Within HSE12s, Ge$_2$Ga$_2$Te$_5$ [No. 164] is found to have a DOS near E$_F$ (about ±0.2 eV) of 0.271 states/eV per atom.
CaPb3 [Pm-3m] (-1% biaxial strain in the (001) plane) was studied in LDA (remark: doubtful), where its DOS near E$_F$ (about ±0.2 eV) equals 0.456 states/eV per atom and its average v$_F$ equals 4.949 10⁵ m/s.
Ta$_7$V [No. 47] (-0.8% (100) biaxial strain) was studied in PBEsol, where its DOS near E$_F$ (about ±0.2 eV) equals 1.402 states/eV per atom, its ΔE vs. the undeformed cell equals 1.566 meV atom⁻¹ and its mean in-plane stress (negative in compression) equals -1.959 GPa.
Within MS2, CuIn$_2$SnBi [No. 156] (cell parameters taken from AuIn$_2$SnBi) is found to have a DOS near E$_F$ (about ±0.2 eV) of 0.504 states/eV per atom.
LaZn$_2$HgSi [No. 107] was studied in HSE06, where its DOS near E$_F$ (about ±0.2 eV) equals 0.194 states/eV per atom.
Ru$_5$GeSi$_4$ [No. 123] was studied in r2SCAN (remark: doubtful: the k-mesh, or the interpolation on it, may be too coarse), where its DOS near E$_F$ (about ±0.2 eV) equals 0.096 states/eV per atom.
CaPdP [No. 194] (-1% (10-10) biaxial strain) was studied in WC, where its DOS near E$_F$ (about ±0.2 eV) equals 0.624 states/eV per atom.
LaCoSi [No. 109] (cell parameters taken from LaPdSi) was studied in MS1, where its DOS near E$_F$ (about ±0.2 eV) equals 0.996 states/eV per atom.
MnAc$_2$O$_4$ [No. 139] was studied in PBEsol, where its DOS near E$_F$ (about ±0.2 eV) equals 0.346 states/eV per atom, its degree of spin polarisation around E$_F$ equals -56.57 %, its Voigt–Reuss–Hill shear modulus equals 63.19 GPa, its VRH-averaged elastic modulus E equals 164.0 GPa, its C11 equals 239.8 GPa and its C12 equals 46.40 GPa.
trigonal ordered SnS0.5Se0.5Te [P3m1] was studied in r2SCAN+rVV10, where its DOS near E$_F$ (about ±0.2 eV) equals 0.523 states/eV per atom.
The (001) surface of Zr4N5 [C2/m] (13.6 Å film) was studied in r2SCAN+rVV10, where its DOS near E$_F$ (about ±0.2 eV) equals 0.210 states/eV per atom.
Ti$_5$TaSb$_2$ [No. 115] (+2% strain applied along the [001] axis) was studied in MS2 (remark: doubtful: the average over energy may be far from the value at the Fermi level itself, and can even change the other way), where its DOS near E$_F$ (about ±0.2 eV) equals 1.521 states/eV per atom.
YIr [No. 194] (cell parameters taken from LaIr) was studied in LDA+U+SOC (remark: doubtful), where its DOS near E$_F$ (about ±0.2 eV) equals 0.859 states/eV per atom.
Within LDA, CoPd [Pmma] (-3% biaxial strain in the (001) plane) is found to have a DOS near E$_F$ (about ±0.2 eV) of 1.015 states/eV per atom, an average v$_F$ of 2.869 10⁵ m/s, a degree of spin polarisation around E$_F$ of -71.62 %, a maximum atom-resolved spin moment of 1.808 Bohr magnetons, a ΔE vs. the undeformed cell of 28.95 meV atom⁻¹ and a mean in-plane stress (negative in compression) of -13.21 GPa. Experimentally, unstrained Co0.5Pd0.5 (alloy, Fm-3m) has an ordered moment of 1.97 μB (for Co, magnetic diffuse neutron scattering).
Ge2SiC [P-4m2] (+1.5% uniaxial strain along [110]) was studied in PBEsol, where its DOS near E$_F$ (about ±0.2 eV) equals 0.066 states/eV per atom, its ΔE vs. the undeformed cell equals 1.637 meV atom⁻¹ and its uniaxial stress σ (positive in tension) equals 2.221 GPa.
ZrTiSi$_2$ [No. 11] was studied in LDA, where its DOS near E$_F$ (about ±0.2 eV) equals 0.308 states/eV per atom.
the Ru$_2$Ir$_2$CuAl$_3$(11-20) surface [No. 166] (t$_{film}$ = 10.5 Å) was studied in HSE06, where its DOS near E$_F$ (about ±0.2 eV) equals 0.459 states/eV per atom.
Within SCAN, Nb2Mn3Co [R-3m] is found to have a DOS near E$_F$ (about ±0.2 eV) of 0.984 states/eV per atom.
Within HISS, RuRh$_3$ [No. 187] is found to have a DOS near E$_F$ (about ±0.2 eV) of 1.030 states/eV per atom and an average v$_F$ of 5.204 10⁵ m/s.
Within r2SCAN, L12 PtCo$_3$ (-0.8% (110) biaxial strain) is found to have a DOS near E$_F$ (about ±0.2 eV) of 0.795 states/eV per atom, an average v$_F$ of 3.733 10⁵ m/s, a degree of spin polarisation around E$_F$ of -65.75 % and a maximum atom-resolved spin moment of 2.058 Bohr magnetons.
AuPdSn$_4$ [No. 119] was studied in WC, where its DOS near E$_F$ (about ±0.2 eV) equals 0.437 states/eV per atom.
Within r2SCAN, the BaNi$_3$(11-20) surface [No. 166] (t$_{film}$ = 10.2 Å) (remark: doubtful: the cells may be in different spin or electronic states, so their differences needn't come from the stated change) is found to have a DOS near E$_F$ (about ±0.2 eV) of 1.126 states/eV per atom.
AuSn$_2$Sb [No. 166] (+1% (0001) biaxial strain) was studied in PBEsol, where its DOS near E$_F$ (about ±0.2 eV) equals 0.471 states/eV per atom, its average v$_F$ equals 9.307 10⁵ m/s, its ΔE vs. the undeformed cell equals 0.406 meV atom⁻¹ and its mean in-plane stress (negative in compression) equals 0.207 GPa.
Within HSE06, ZnIn$_2$ [No. 65] (remark: doubtful: the k-mesh, or the interpolation on it, may be too coarse) is found to have a DOS near E$_F$ (about ±0.2 eV) of 0.414 states/eV per atom.